First-principles data

We ran G0W0 from r2SCAN on monoclinic strontium aluminate (SrAl2O4) [P2_1] (on the r2SCAN structure) and found that its calculated Eg^dir is 7.41 eV. In the lab, SrAl2O4 (P21) shows an optical gap of 6.5 eV (onset of fundamental absorption in VUV spectra). When a self-trapped hole in C17H17O5P [P21] is calculated with r2SCAN+rVV10 (remark: no self-trapped carrier was found), the self-trapping energy is 0.00 eV.